Computed values

| compound | space group | case | theory | remark | result | observed |
|---|---|---|---|---|---|---|
| B6 Ca1 Np2 | P6/mmm | - | r²SCAN | - | total magnetic moment per atom 0.8 μB/atom | - |
| Ba2NCl | R-3m | - | HSE | - | calculated Eg (direct) 1.94 eV; density 4.85 g/cm3 | - |
| KSiF₅·H₂O | Cm | - | r2SCAN+rVV10 | - | density 2.77 g/cm3; E_hull (compound itself excluded from the hull) 2 meV/atom; E_coh per atom 4.51 eV/atom | - |
| K2NaAlAs2 | Ibam | - | a fit to the RPA's screening (on r2SCAN's bands) | - | inverse range of the dielectric screening 1.11 Å⁻¹ | - |
| CsK2 | P63/mmc | - | GGA-PBE | - | density 1.32 g/cm3; E_hull (compound itself excluded from the hull) -2 meV/atom; E_coh per atom 0.82 eV/atom; DOS at EF 0.89 per eV per atom | - |
| Ga1 N2 Y1 | P3m1 | -2.25% equibiaxial strain in (112̄0) | GGA-PBEsol | - | effective mass of electrons 0.14 m_e | - |
| Cd1 Na2 S2 | P2₁/c | - | r2SCAN+rVV10 | - | density 3.17 g/cm3; E_hull (compound itself excluded from the hull) 59 meV/atom; E_coh per atom 3.00 eV/atom | - |
| antiperovskite Li₃OI | - | - | r2SCAN+rVV10 | - | cell volume per atom 14 Å³/atom | - |
| In1 Pm1 Se2 | R3̄m | - | r²SCAN | - | cell volume per atom 30 Å³/atom | - |
| Fe1 Li3 O4 | P2/c | double counting: following, kelvin: 600 | PBEsol+DMFT at 600 K, paramagnetic | - | DMFT-calculated electronic gap of the paramagnet 1.4 eV; DMFT long-time local moment along one axis in the paramagnetic state, maximum over sites 2.8 Bohr magnetons; largest equal-time local moment ⟨m_z²⟩^(1/2) from dynamical mean-field theory (DMFT) 3.10 Bohr magnetons | - |
| C2 Hf2 N1 Ti1 | P3m1 | - | r²SCAN | - | C33 517.5 GPa; C44 194.5 GPa; Drude ħω_p (rms average over x, y and z) 4.987 eV; ħω_p,ab 5.388 eV; c-axis unscreened plasma energy 4.067 eV; mean ρ0 × λ over crystal directions 14.88 10⁻¹⁶ Ω m² | - |
| Be4 Mg3 N6 Ti2 | I4/mmm | - | r²SCAN | - | cell volume per atom 10 Å³/atom | - |
| CsSbO3 | P-31c | - | rev-vdW-DF2 | - | total magnetic moment per atom 0.0 μB/atom | - |
| fcc Ca | Fm3̄m | - | GGA-PBEsol | - | bulk elastic modulus 18 GPa | bulk modulus 17.6 GPa |
| kotulskite (PdTe) | P63/mmc | -1.5% biaxial strain in the (0001) plane | r²SCAN | - | cell volume per atom 21 Å³/atom | unstrained PdTe (P63/mmc): volume 21.17 Å³/atom (diffraction) |
| C2 Li1 Mn2 | I4/mmm | - | r²SCAN | the magnetic order is undecided | total magnetic moment per atom 0.6 μB/atom | - |
| NaSbO2 | C2/c | - | r²SCAN | - | maximum phonon frequency ω_max at the Gamma point (no NAC) 613 cm^-1; wavenumber of the most intense Raman band 54 cm^-1; absolute Raman efficiency of the dominant line at wavenumbers greater than 50 cm⁻¹ 1754.4 10⁻⁹ per cm and steradian; total Raman efficiency S_tot for shifts above 50 cm⁻¹ without LO lines 3310.9 10⁻⁹ per cm and steradian; Raman peak area ratio A_strongest/A_total for non-LO modes above 50 cm⁻¹ 53 % | - |
| In1 N2 Sc1 | R3m | [112̄0] axis strained uniaxially by +1.5% | GGA-PBE | - | cell volume per atom 15 Å³/atom | - |
| Cu1 Ti1 | P6̄m2 | - | PET-OMat-S (machine-learned potential) | - | lowest ω_opt(Γ) (< 0 if imaginary) 111.6 cm^-1 | - |
| antifluorite Rb2S | Fm-3m | - | GGA-PBEsol | - | bulk elastic modulus 18 GPa | - |
| Cr1 Lu1 O3 | Pnma | double counting: following, kelvin: 600 | PBEsol+DMFT at 600 K, paramagnetic | - | DMFT band gap in the paramagnetic phase 2.7 eV; DMFT long-time local moment along one axis in the paramagnetic state, maximum over sites 2.9 Bohr magnetons; largest equal-time local moment ⟨m_z²⟩^(1/2) from dynamical mean-field theory (DMFT) 3.04 Bohr magnetons | - |
| Ba1 O6 Sn1 Ti2 | P4/mmm | same cell size and shape as PbTi₂SnO₆ | HSE | - | calculated bandgap energy 2.4 eV | - |
| Hf1 I6 Zr1 | Pmm2 | - | HSE | - | calculated bandgap energy 0.2 eV | - |
| Fe1 K1 O3 | Fd3̄m | - | r2SCAN+U | - | density 3.81 g/cm3; E_hull (compound itself excluded from the hull) 261 meV/atom | - |
| Ca1 Pd2 Sr1 | Fm3̄m | - | r2SCAN, for the best-conducting or the mean polarisation | - | first plasmon energy Ep (best-conducting or mean polarisation) 9.53 eV | - |
| B2 C3 Mo7 | C2/m | - | r²SCAN | - | calculated bandgap energy 0.0 eV | - |
| chalcopyrite CdGeP2 | I-42d | - | HSEsol | - | cell volume per atom 22 Å³/atom | volume 22.15 Å³/atom (diffraction) |
| Tl2HfCl6 | Fm-3m | - | r²SCAN | - | total magnetic moment per atom 0.0 μB/atom | - |
| Ba1 Bi1 K1 | P6₃/mmc | - | r2SCAN with spin-orbit coupling | - | r2SCAN+SOC band gap 0.28 eV | - |
| Al1 Cu1 Pt2 | I4̄m2 | - | GGA-PBEsol | doubtful | mean carrier speed at the Fermi energy 6.562 10⁵ m/s | - |
| TaGe | Pnma | - | r2SCAN+rVV10 | - | cell volume per atom 16 Å³/atom | - |
| In2Mo3O12 | C2 | - | GGA-PBE | - | density 3.11 g/cm3; E_hull (compound itself excluded from the hull) 59 meV/atom; E_coh per atom 5.40 eV/atom | - |